Computed values

cubic LiMgPdSn (space group F-43m, cubic) was studied in PBEsol, where its lowest zone-centre optic mode frequency (negative when imaginary) equals 129.8 cm⁻¹, its average linear CTE at 300 K equals 17.27 ppm/°C, its heat-capacity-weighted average of the mode Grüneisen parameters at 300 K equals 1.879, its Cp at 300 K equals 94.80 J/(mol K) and its absolute entropy at 298.15 K equals 128.52 J/(mol K).

Within PBEsol, harmonic, Li3BO3 (space group R3m) is found to have a top-to-bottom frequency ratio of the lowest-lying gap in the PBEsol phonon spectrum (1 when there is no gap) of 1.03, a PBEsol zero-point energy of 93.4 meV atom⁻¹ and a S_vib (298 K, PBEsol) of 95.2 J/(mol K).

Within PBEsol, Li4Mg3ZnAs4 (space group P-43m) is found to have an average linear CTE at 300 K of 15.76 ppm/°C, a heat-capacity-weighted average of the mode Grüneisen parameters at 300 K of 1.229, a Cp at 300 K of 273.5 J/(mol K), an absolute entropy at 298.15 K of 329.4 J/(mol K) and an optical anisotropy Δn (ne − no) of 0.000.

Rh was studied in PET-OMAD-S (machine-learned potential), where its average linear CTE at 300 K equals 8.399 ppm/°C, its heat-capacity-weighted average of the mode Grüneisen parameters at 300 K equals 2.403, its Cp at 300 K equals 23.82 J/(mol K) and its absolute entropy at 298.15 K equals 29.74 J/(mol K). As measured, Rh (Fm-3m) has a linear thermal expansion coefficient of 8.3 10⁻⁶/K (fcc, 293 to 373 K), a Grüneisen parameter of 2.26, a heat capacity of 25.5 J/(mol K) (293 K, labelled c_v in source) and a standard entropy of 7.53 cal/(mol K) (fcc).

Within PET-OMAD, quasi-harmonic to first order, at constant pressure (on a structure that the potential relaxed and DFT didn't), cubic ZrAuGa (space group F-43m, cubic) is found to have a Cp at 300 K (MLIP) of 72.3 J/(mol K).

tetragonal LiBeSb (space group P4/nmm, tetragonal) was studied in PET-OMAD-S (machine-learned potential), where its lowest zone-centre optic mode frequency (negative when imaginary) equals 38.63 cm⁻¹, its average linear CTE at 300 K equals 26.78 ppm/°C, its CTE perpendicular to c at 300 K equals 20.70 ppm/°C, its linear thermal expansion coefficient parallel to the c axis at 300 K equals 38.94 ppm/°C, its heat-capacity-weighted average of the mode Grüneisen parameters at 300 K equals 1.589 and its Cp at 300 K equals 68.07 J/(mol K).

Within PBEsol, harmonic, at constant volume, orthorhombic CaBN (space group Cmcm, orthorhombic) is found to have an isochoric heat capacity at T = 298 K from harmonic lattice dynamics (DFT-PBEsol) of 53.7 J/(mol K).

Within a learned potential, harmonic, on a structure that the potential relaxed and DFT didn't, monoclinic Na2LiB3O6 (space group C2/c, monoclinic) (element: Li) is found to have an ω_upper/ω_lower of the lowest phonon gap (MLIP, 1 if none) of 1.15, a zero-point energy from a machine-learned potential of 101.7 meV atom⁻¹, a MLIP vibrational entropy S_vib at 298 K of 199 J/(mol K), a Li phonon band center (MLIP) of 297 cm⁻¹ and a single-axis rms vibrational amplitude of lithium at 298 K with a machine learning interatomic potential of 0.157 Å.

YCu (space group R-3m) was studied in PBEsol, where its average linear CTE at 300 K equals 12.73 ppm/°C, its heat-capacity-weighted average of the mode Grüneisen parameters at 300 K equals 1.454, its Cp at 300 K equals 50.34 J/(mol K) and its absolute entropy at 298.15 K equals 86.58 J/(mol K).

Within PET-OMAD-S (machine-learned potential), zinc-blende InP (space group F-43m) (at 6 GPa) is found to have an average linear CTE at 300 K of 0.424 ppm/°C, a heat-capacity-weighted average of the mode Grüneisen parameters at 300 K of 0.075, a Cp at 300 K of 44.28 J/(mol K) and an absolute entropy at 298.15 K of 63.26 J/(mol K). As measured, InP (F-43m) at ambient pressure has a linear thermal expansion coefficient of 4.5 10⁻⁶/K (300 K), a Grüneisen parameter of 0.6 (high-temperature value, thermal expansion) and a standard entropy of 59.8 J/(mol K) (298.15 K, evaluated compilation). As measured, InP (zincblende, F-43m) at ambient pressure has a heat capacity of 45.2 J/(mol K) (300 K, labelled c_v).

Within PET-MAD, harmonic (on a structure that the potential relaxed and DFT didn't), monoclinic HgPtO2 (space group C2/m, monoclinic) is found to have an ω_upper/ω_lower of the lowest phonon gap (MLIP, 1 if none) of 1.2, a zero-point energy from a machine-learned potential of 54.8 meV atom⁻¹, a MLIP vibrational entropy S_vib at 298 K of 112.4 J/(mol K) and a harmonic vibrational heat capacity at T = 298 K using a machine-learning force field (MLFF) of 80.4 J/(mol K).

Within a learned potential, harmonic, on a structure that the potential relaxed and DFT didn't, monoclinic Hf3Te4 (space group C2/m, monoclinic) (element: Te) is found to have an ω_upper/ω_lower of the lowest phonon gap (MLIP, 1 if none) of 1, a zero-point energy from a machine-learned potential of 22.1 meV atom⁻¹, a MLIP vibrational entropy S_vib at 298 K of 291.9 J/(mol K), a Te phonon band center (MLIP) of 128 cm⁻¹ and a single-axis rms vibrational amplitude of tellurium at 298 K with a machine learning interatomic potential of 0.085 Å.

Within PBEsol, quasi-harmonic to first order, at constant pressure, with the electrons' part, if any, hexagonal MgIr2 (space group P6_3/mmc, hexagonal) is found to have a constant-pressure heat capacity at 300 K calculated with PBEsol of 73.5 J/(mol K).

SrRuO3 (space group Imma) (double counting: following, kelvin: 600) was studied in PBEsol+DMFT at 600 K, paramagnetic, where its DMFT gap in the paramagnetic phase equals 0.0 eV, its DFT+DMFT mass enhancement factor equals 2.6, its electronic specific heat coefficient γ per formula unit from dynamical mean-field theory equals 37.4 mJ/(mol K²), its max. long-lived local moment mz (DMFT, PM phase) equals 1.2 Bohr magnetons and its largest DMFT instantaneous local moment m_inst along the spin quantisation axis equals 1.85 Bohr magnetons. In the lab, SrRuO3 (Pnma) shows a Sommerfeld coefficient of 33 mJ/(mol K²). In the lab, SrRuO3 (phase not stated) shows a band gap of 0 eV (metallic, no gap).

Within a learned potential, harmonic, on a structure that the potential relaxed and DFT didn't, IrBiAs (space group P21/c) is found to have an ω_upper/ω_lower of the lowest phonon gap (MLIP, 1 if none) of 1.07, a zero-point energy from a machine-learned potential of 29.3 meV atom⁻¹ and a MLIP vibrational entropy S_vib at 298 K of 104.4 J/(mol K).

chalcopyrite LiAlTe2 was studied in PET-OMAD-S (machine-learned potential), where its average linear CTE at 300 K equals 12.94 ppm/°C, its heat-capacity-weighted average of the mode Grüneisen parameters at 300 K equals 0.874, its Cp at 300 K equals 91.80 J/(mol K) and its absolute entropy at 298.15 K equals 142.80 J/(mol K).

MgTi2O5 (space group Cmcm) was studied in PET-OMat, quasi-harmonic to first order, at constant pressure, on a structure that the potential relaxed and DFT didn't, where its Cp at 300 K (MLIP) equals 152.8 J/(mol K). Measurements on it find a heat capacity of 147 J/(mol K) (298.15 K).

hexagonal Ba2SrAg3Sb3 (space group P6_322, hexagonal) (element: Sr) was studied in PBEsol, harmonic, where its top-to-bottom frequency ratio of the lowest-lying gap in the PBEsol phonon spectrum (1 when there is no gap) equals 1.08, its PBEsol zero-point energy equals 17.3 meV atom⁻¹, its S_vib (298 K, PBEsol) equals 425.7 J/(mol K), its isochoric heat capacity at T = 298 K from harmonic lattice dynamics (DFT-PBEsol) equals 220.5 J/(mol K), its Sr-projected mean phonon frequency from PBEsol equals 86 cm⁻¹ and its single-axis r.m.s. vibration amplitude of strontium at 298 K calculated with the PBEsol functional equals 0.118 Å.

trigonal ordered Cd0.5Mg0.5S (space group P3m1, trigonal) was studied in PBEsol, where its absolute entropy at 298.15 K equals 62.70 J/(mol K).

rhombohedral TlGaPAs (space group R3m, rhombohedral) was studied in PET-OMAD-S (machine-learned potential), where its absolute entropy at 298.15 K equals 144.24 J/(mol K).

Within PBEsol, harmonic, at constant volume, orthorhombic MoGe2 (space group Pnma, orthorhombic) (element: Ge) is found to have an isochoric heat capacity at T = 298 K from harmonic lattice dynamics (DFT-PBEsol) of 68.7 J/(mol K).

Within harmonic phonons (r2SCAN+U, with PBE+U's Born charges), orthorhombic LiMnO2 is found to have a ratio of upper to lower edge of the lowest phonon band gap (r2SCAN+U, 1 if no gap) of 1, an E_ZPE (r²SCAN+U) of 67.6 meV atom⁻¹, a vibrational entropy at 298 K (r2SCAN+U) of 68.8 J/(mol K) and a harmonic lattice specific heat at T = 298 K at the r²SCAN+U level of 76.4 J/(mol K).

ErInTe2 (space group R-3m) was studied in PBEsol, quasi-harmonic to first order, at constant pressure, where its constant-pressure heat capacity at 300 K calculated with PBEsol equals 101.2 J/(mol K).

Within PBEsol, rock-salt TiC (space group Fm-3m, cubic) is found to have an average linear CTE at 300 K of 5.443 ppm/°C, a heat-capacity-weighted average of the mode Grüneisen parameters at 300 K of 1.542, a Cp at 300 K of 34.14 J/(mol K) and an absolute entropy at 298.15 K of 24.06 J/(mol K). In experiments on TiC (Fm-3m), the linear thermal expansion coefficient is 7.4 10⁻⁶/K (B1 (NaCl), MC_x), the heat capacity is 33.8 J/(mol K) (NaCl type) and the standard entropy is 24.2 J/(mol K) (298 K).